r²SCAN run on Ca8Rh (No. 225) finished: mean atomic volume = 39.1 Å^3/atom
r²SCAN run on Sn3HgSeTe3 (No. 38) finished: mean atomic volume = 31.5 Å^3/atom
r²SCAN run on Ag2Bi2PdO6 (C2/m) finished: mean atomic volume = 17.4 Å^3/atom
r²SCAN run on SrRuO3 (No. 167) finished: mean atomic volume = 12.1 Å^3/atom; vs measured: SrRuO3 (Pnma): volume 12.08 Å³/atom (diffraction)
HISS+SOC run on CuIn4AlTe8 (P-42m) finished: mean atomic volume = 33.8 Å^3/atom
r2SCAN+D3(BJ) run on InGa4AlN6 (No. 143), -1% uniaxial strain along [0001] finished: mean atomic volume = 11.9 Å^3/atom
r2SCAN+rVV10 run on Rb7Na3Er4GeF24 (No. 146) finished: mean atomic volume = 17.1 Å^3/atom
HSE06 run on Ba2La2Cu2S4TeSe (No. 38) finished: mean atomic volume = 28.3 Å^3/atom
LDA run on ilmenite CdSnO3 (R-3), -1.2% biaxial strain in the (10-10) plane finished: mean atomic volume = 12.5 Å^3/atom
r²SCAN run on Ni5Ga3Ge2 (No. 63) finished: mean atomic volume = 12.8 Å^3/atom
r²SCAN run on Fe2SiO4 (No. 12) finished: mean atomic volume = 9.5 Å^3/atom; vs measured: Fe2SiO4 (Pnma): volume 10.98 Å³/atom (diffraction)
r²SCAN run on LaTaN3 (No. 14) finished: mean atomic volume = 13.7 Å^3/atom
PET-OMat-S (machine-learned potential) run on CaPb2TeO6 (No. 12) finished: mean atomic volume = 14.8 Å^3/atom
PBEsol run on In3Al4As4Sb3 (No. 160) finished: mean atomic volume = 27.8 Å^3/atom
HSE06 run on AlCuS2 (No. 166) finished: mean atomic volume = 18.6 Å^3/atom; vs measured: AlCuS2 (I-42d): volume 18.57 Å³/atom (diffraction)
PET-MAD-S 1.6+D3(BJ) (machine-learned potential) run on Hg4Se3S (No. 2) finished: mean atomic volume = 26.7 Å^3/atom